Calculated properties

r²SCAN predicts that ReOs$_{2}$Al$_{3}$Ge$_{2}$ (P4/mmm) has a density ρ of 11.80 g cm⁻³, a cohesive energy per atom of 5.64 eV/atom and a N(E$_{F}$) of 0.07 per eV per atom.
HSE06+SOC predicts that mobile electrons in ordered Ba$_{0.5}$Ca$_{0.5}$Te$_{2}$ (P4/nbm) has an absolute Seebeck coefficient S(T = 300 K) at doping level N = 1e+18 cm⁻³ of -602 μV/K, an absolute Seebeck coefficient S(T = 300 K) at doping level N = 1e+19 cm⁻³ of -405 μV/K, an absolute Seebeck coefficient S(T = 300 K) at doping level N = 1e+20 cm⁻³ of -221 μV/K and an absolute Seebeck coefficient S(T = 300 K) at doping level N = 1e+21 cm⁻³ of -91 μV/K.
HSE06+BSE gives CsAgC$_{2}$ (P4$_{2}$/mmc) a binding energy of the first direct exciton of 0.927 eV, a reflectance R at λ = 589 nm of 12.27 % and a real refractive index (589 nm) of 2.078.
r²SCAN predicts that YRh$_{4}$B (P6/mmm) has a ħω_p of 4.32 eV, a Fermi velocity v$_{F}$ (rms) of 3.53 ×10⁵ m/s, a figure of merit ρ$_{0λ}$ of 10.1 ×10⁻¹⁶ Ω m², a plasma frequency along the direction where it is lowest of 3.65 eV, a maximum Drude plasma frequency of 5.42 eV and a resistivity–mean free path product along the best axis of 6.59 ×10⁻¹⁶ Ω m².
PBEsol predicts that ZrHf$_{2}$CN$_{2}$ (Imm2) has a formation energy per atom of -1.64 eV/atom.
r²SCAN shifted to the HSE06 gap predicts that PmSmHo$_{2}$N$_{4}$ (P2/m) (remark: 4f levels left out) has a theoretical energy difference ΔE (absorption onset minus band gap) of 0.23 eV, a threshold energy for direct absorption of 10 per micrometer of 1.07 eV, an α$_{dir}$(589 nm) of 23 per μm and a photovoltaic efficiency limit of a 0.5 μm film from direct optical transitions of 20.3 %.
r²SCAN+SOC predicts that mobile holes (h⁺) in monoclinic Ba2GaSnP (P2_1/m) (remark: The undoped crystal's own electrons and holes change the coefficient by 10 μV/K or more up to 10¹⁹ per cm³ at 300 K, up to 10²⁰ at 600 K and up to 10²⁰ at 900 K, and the second set's often at heavier doping and lower temperature too. Those values hang on the gap, and on giving electrons and holes the same relaxation time. r2SCAN usually makes a gap too narrow. HSE06 gives these bands a gap of 0.25 eV) has an absolute Seebeck coefficient S(T = 300 K) at doping level N = 1e+18 cm⁻³ of 49 μV/K, an absolute Seebeck coefficient S(T = 300 K) at doping level N = 1e+19 cm⁻³ of 115 μV/K, an absolute Seebeck coefficient S(T = 300 K) at doping level N = 1e+20 cm⁻³ of 70 μV/K and an absolute Seebeck coefficient S(T = 300 K) at doping level N = 1e+21 cm⁻³ of 18 μV/K.
PBE0 predicts that a Be$_{B}$-Va$_{N}$ pair in cubic boron nitride (remark: Be_B–v_N(-2) has rearranged away from the named sites) has an ε(−1/−2) − E$_{v}$ of 5.85 eV.
r²SCAN gives Zr$_{12}$As$_{13}$ (P$\bar{3}$m1) a density ρ of 6.62 g cm⁻³, an energy above the convex hull of competing phases of 22 meV atom⁻¹, a cohesive energy per atom of 5.49 eV/atom and a N(E$_{F}$) of 0.32 per eV per atom.
r²SCAN+rVV10 predicts that C9H14N4O (P-1) has an electron effective mass at 6° from the a axis of 4.1 m₀ and an effective electron mass along a direction 11° from [010] of 13 m₀.
r²SCAN+U predicts that Sr2ZnNi2(PO4)4 (P1) has a 24 component of the elastic stiffness tensor in Voigt notation of -10.6 GPa, a 25 component of the elastic stiffness tensor in Voigt notation of 11.1 GPa, a 26 component of the elastic stiffness tensor in Voigt notation of 11.4 GPa, a 34 component of the elastic stiffness tensor in Voigt notation of -7.3 GPa, a 35 component of the elastic stiffness tensor in Voigt notation of -8.4 GPa and a 36 component of the elastic stiffness tensor in Voigt notation of -2.1 GPa.
r²SCAN+rVV10 predicts that C$_{6}$H$_{7}$NS (Pc) has an E(VB) − E(VB−1) of 0.00 eV.
r²SCAN+rVV10 gives a (10$\bar{1}$) slab of AuCrTe$_{4}$ (P2/m) (half a layer of Au termination above Te) a WF of 5.23 eV.
r²SCAN predicts that KNaPrTaO5 (P4/nmm) has a percent change in lattice parameter a per 1% change in volume of 0.25 and a linear strain along c (%) per 1% increase in volume of 0.49.
r²SCAN predicts that Ba3GeO5 (P-43m) (remark: without LO-TO splitting) has a top zone-centre optical mode of 746 1/cm.
r²SCAN+rVV10 gives Fd-3m ZnGa2O4(100) on I-42d ZnSnAs2(100) a minimum interfacial distance of 1.90 Å.
r²SCAN predicts that MoRh$_{2}$Ir (Cmcm) has a density of states at the Fermi energy including spin-orbit interaction of 0.74 per eV per atom.
LDA gives t-zirconium oxide (at 10 gigapascals) a cell volume per atom of 10.2 Å³ per atom. Experimentally, ZrO2 (P42/nmc) at ambient pressure has a volume of 11.13 Å³/atom (diffraction).
r²SCAN predicts that La$_{2}$AuGe$_{3}$ (Fmmm) has an interband ε$_{2}$ averaged over 800–2500 nm of 28.
r²SCAN+SOC predicts that hole-type charge carriers in Sm$_{2}$O$_{2}$Se (P$\bar{3}$m1) has a (PF/τ)_max (300 K) of 5.2 ×10¹⁰ W/(m K² s), a (PF/τ)_max (600 K) of 14 ×10¹⁰ W/(m K² s) and a (PF/τ)_max (900 K) of 26 ×10¹⁰ W/(m K² s).
a dielectric-dependent hybrid+SOC gives CaHfO3/NaTaO3 on KTaO3(001) a valence band offset ΔE$_{v}$ (positive if lower in NaTaO$_{3}$) of -0.242 eV, a theoretical E$_{g}$(CaHfO$_{3}$) of 6.70 eV and a theoretical E$_{g}$(NaTaO$_{3}$) of 4.06 eV.
r²SCAN gives La$_{2}$NiZn$_{3}$Ga$_{4}$ (P$\bar{4}$m2) a ħω_p of 4.42 eV, a Fermi velocity v$_{F}$ (rms) of 5.82 ×10⁵ m/s, a figure of merit ρ$_{0λ}$ of 15.5 ×10⁻¹⁶ Ω m², a plasma frequency along the direction where it is lowest of 3.81 eV, a maximum Drude plasma frequency of 4.69 eV and a resistivity–mean free path product along the best axis of 13.5 ×10⁻¹⁶ Ω m².
r²SCAN with HSE06 band edges gives a Zr$_{Lu}$ center in strontium lutetium oxide (SrLu$_{2}$O$_{4}$) (Pnma) (Wyckoff position 4c at (0.08, 0.25, 0.89)) (remark: further charges may be stable) an ε(+1/0) − E$_{v}$ of 4.62 eV and an E$_{c}$ − ε(+1/0) of 0.68 eV.
r²SCAN with HSE06 band edges gives a Sb$_{Dy}$ center in cubic dysprosium(III) oxide (Wyckoff position 8a (0, 0, 0)) a 0–0 transition energy for electron capture starting from charge state +1 of 2.74 eV, a relaxation energy for electron capture in charge state +1 of 1.08 eV, a mean phonon energy E$_{ph}$ for capture of an electron by the +1 charge state of 55 meV, a Huang–Rhys factor (lower bound) for electron capture in the +1 charge state of 19.6 and an E$_{em}$ (radiative e⁻ capture, initial charge +1) of 1.66 eV.